According to DFT (r2SCAN), MgB4 (magnesium tetraboride) in #62 has an orientation-averaged linear expansion coefficient α(300 K) of 5.7 ppm/K, a full-QHA average linear expansion coefficient α at 300 K of 5.9 ppm/K, a Gruneisen constant at 300 K of 1.05, a thermal pressure coefficient at 300 K of 2.7 MPa/K, a ΔV_ZP/V_static of 1.23 % of volume and a 300 K volume of 9.02 Å3/atom. As measured, MgB4 (Pnma) has a volume of 9.04 Å³/atom (diffraction).